Formula  Symmetry  experimental value  Theory  Volume per atom [Å^3/atom]
Ag2LaSbTe3S  #6  -  rVV10  29.2
Pd3Ag4  #12  -  r²SCAN  16.6
rock salt neodymium(III) nitride  -  volume = 16.90 Å³/atom (diffraction)  HSE06+D3  16.5
Zr2Ru4Ga3  C2/m  -  r²SCAN  15.5
GaSeTe  P1  -  PET-MAD-S 1.6+D3(BJ) (machine-learned potential)  27.0
SrMg2InO  #123  -  GGA-PBEsol  20.3
BaSrZn3O5  #38  -  r²SCAN  14.8
GaBN2  #156  -  MACE-MPA-0 (machine-learned potential)  8.7
alpha-PbO2-type tin(IV) oxide  #60  SnO2 (P42/mnm): volume = 11.91 Å³/atom (diffraction)  HSE  11.8
ordered Bi2Se1.5S1.5  #26  -  r2SCAN+rVV10  26.6
SrPd4Ge12  #204  -  r²SCAN  19.2
RhIr3  #65  -  r²SCAN  14.1
Ti2Au  I4/mmm  -  r²SCAN  17.0
ordered CaSn2Se0.5S2.5  #65  -  GGA-PBEsol  23.9
KAsBr4  #15  -  r2SCAN+rVV10  32.1
Cr2GaGe  #25  -  r²SCAN  16.5